| compound | symmetry | method | r2SCAN gap without the coupling [eV] | experiment |
|---|---|---|---|---|
| monoclinic GaPaBr₆ | C2/m | DFT (r2SCAN) | 1.41 | - |
| monoclinic Cs₂Sc₂ZrSe₆ | C2/m | DFT (r2SCAN) | 1.41 | - |
| tetragonal FrAuH₃ | I4/mmm | DFT (r2SCAN) | 3.28 | - |
| NaLi2(NH)(NH2) | Pm | DFT (r2SCAN) | 1.66 | - |
| monoclinic magnesium germanium nitride (MgGeN₂) | Cm | DFT (r2SCAN) | 1.92 | MgGeN2 (Pna21): band gap = 4.28 eV (film, optical transmittance) |
| tetragonal Tl₄WO₅ | I4/m | DFT (r2SCAN) | 2.02 | - |
| C8H20N10Ni | P21/c | DFT (r2SCAN) | 2.59 | - |
| orthorhombic CeBeSc₂N₄ | Cmcm | DFT (r2SCAN) | 0.46 | - |
| tetragonal MgSnSb₂ | I-42d | DFT (r2SCAN) | 0.82 | - |
| monoclinic Tl₂HgSnBr₄ | C2/m | DFT (r2SCAN) | 1.87 | - |
| rhombohedral magnesium hexafluorosilicate (MgSiF₆) | R-3 | DFT (r2SCAN) | 8.95 | - |
| Ge4Te3Se | R3m | DFT (r2SCAN) | 0.35 | - |
| trigonal BaThV₂O₈ | P-3m1 | DFT (r2SCAN) | 4.01 | - |
| rhombohedral ZnHfN₂ | R-3m | DFT (r2SCAN) | 1.58 | - |